Calculated properties

At the SevenNet-l3i5 (machine-learned potential) level, TaMoC2 (P-6m2) shows a bulk modulus of 280 GPa.
At the PBEsol level, silver tantalate (R-3c) (-0.75% [0001] uniaxial strain) shows a mean electronic relative permittivity of 6.998 and a long-wavelength refractive index (mean over directions) of 2.645.
According to GW (G0W0 from PBE), TiPdSn (F-43m) (on the lattice of HfPdSn) has a computed band gap of 0.53 eV.
At the PBEsol level, gallium(III) arsenide shows a lattice constant a of 5.661 Å, a density of 5.296 g/cm³, a mean distance to the nearest neighbour of 2.451 Å and a mean distance from Ga to its 4 nearest neighbours of 2.451 Å. When it is measured, a = 5.653 Å (zincblende, 300 K) and the density is 5.32 g/cm³ (semi-insulating).
According to r²SCAN, La3Ta2N6 (I4/mmm) has a density of 8.57 g/cm³, an energy above competing phases of -153 meV/atom and a states at Fermi level of 0.17 per eV per atom.
According to PBE, TiMoRe2 (Fm-3m) (wavelength: 633, thickness: 10) has a chroma C* of 0.00, a share of sunlight that a flat surface absorbs of 35 %, a transmittance of daylight through a film 10 nm thick of 14 %, a width of the hyperbolic range of photon energy of 0.00 eV, a contrast of the reflectance between polarisations at 633 nm of 0 points and a mean absorption of a small sphere in water from 400 to 700 nm of 8.6 μm² per μm³.
According to r²SCAN, Na2RhTeO6 (R3) (remark: the magnetic order is undecided) has a largest atomic moment of 0.51 μB, a magnetisation of 0.09 T and a lead of parallel spins over the best other order of 0.0 meV per magnetic atom.
According to r2SCAN+rVV10, K2PdTe (Cmcm) has a density of 4.26 g/cm³, an energy above competing phases of 105 meV/atom and a cohesive energy of 3.00 eV/atom.
According to r²SCAN, KPbTaTcO6 (F-43m) has a density of 8.12 g/cm³, an energy above competing phases of 8 meV/atom and a cohesive energy of 5.70 eV/atom.
At the r²SCAN level, Mg2ScRuO6 (Pc) shows a net moment of 0.00 μB/atom.
According to HSE06, Ra2CdWO6 (Fm-3m) has a volume of 15.1 Å³/atom.
According to HSE06, SrTiN2 (P21/c) has a computed least direct gap of 2.83 eV. Experimentally, SrTiN2 (P4/nmm) has a band gap of 1.63 eV (polycrystal, optical absorption edge).
According to PBEsol, ZrWN (P3m1) (using the TiWN cell parameters) has a phonon-limited resistivity at 300 K of 13.0 μΩ cm.
According to r2SCAN+rVV10, AgCdScI6 (P1) has a net moment of 0.00 μB/atom.
At the r²SCAN level, MnCo2Ni (Fm-3m) shows a net moment of 1.91 μB/atom.
At the r²SCAN level, epsilon-ferric oxyhydroxide shows a largest altermagnetic splitting of 0.58 eV, a mean altermagnetic splitting of 0.110 eV and a lead of the best altermagnetic order over the best other of 61.0 meV per magnetic atom.
According to a learned potential, YPt4Al (Cmmm) has a height above the crystal of the lowest other structure that a search finds, as a learned potential, and not DFT, relaxes both of -11 meV per atom.
According to r²SCAN, LiBaP7 (Ama2) has a net moment of 0.00 μB/atom.
According to PBEsol, Si2Se3S (C2) has a mean distance from S to its 2 nearest neighbours of 2.155 Å and a mean distance from Se to its 2 nearest neighbours of 2.291 Å.
According to isotropic Eliashberg theory in PBEsol, Li2BeGe (P63/mmc) has a superconducting temperature by isotropic Eliashberg theory of 0.0 K.
At the PBEsol+DMFT at 600 K, paramagnetic level, NaMn2O3(OH) (P21/m) (double counting: following, kelvin: 600) shows a paramagnet's gap by DMFT of 2.3 eV, a paramagnet's largest lasting local moment along one axis by DMFT of 3.9 μB and a largest instantaneous local moment along one axis by DMFT of 3.99 μB.
According to SCAN, zinc-blende GaP (F-43m) (-2.4% biaxial strain in the (001) plane) has a volume of 19.7 Å³/atom. Experimentally, unstrained GaP (F-43m) has a volume of 20.24 Å³/atom (diffraction).
At the PBEsol level, Ge3C (P-4m2) shows a lowest optical phonon at the zone centre (negative if imaginary) of 95.74 cm⁻¹.
At the r²SCAN level, Mo3Ni3BP2 (P-62m) shows an energy of formation of -0.42 eV/atom.